| Formula | Symmetry | System | Theory | Cell volume per atom [Å3/atom] | lab value |
|---|---|---|---|---|---|
| HfTaW6S12Se4 | Imm2 | at 1 GPa | rVV10 | 19.4 | - |
| Al3GaC2O2 | Fmm2 | - | SCAN+rVV10 | 11.3 | - |
| Al7P3As2Sb2 | R3m | - | GFN1-xTB (tight binding) | 22.4 | - |
| TaNb | Pm-3m | - | DFT (r2SCAN) | 18.1 | - |
| SrCu5Au7 | Imm2 | - | DFT (r2SCAN) | 16.5 | - |
| Ba2PdAu3In4 | P-4m2 | - | DFT (r2SCAN) | 26.0 | - |
| hexagonal close-packed Lu | - | -0.75% uniaxial strain along [11-20] | DFT-PBEsol | 27.4 | unstrained Lu (P63/mmc): volume = 29.50 Å³/atom (diffraction) |
| Mg4TaNbN6 | C2 | - | DFT-PBEsol | 12.2 | - |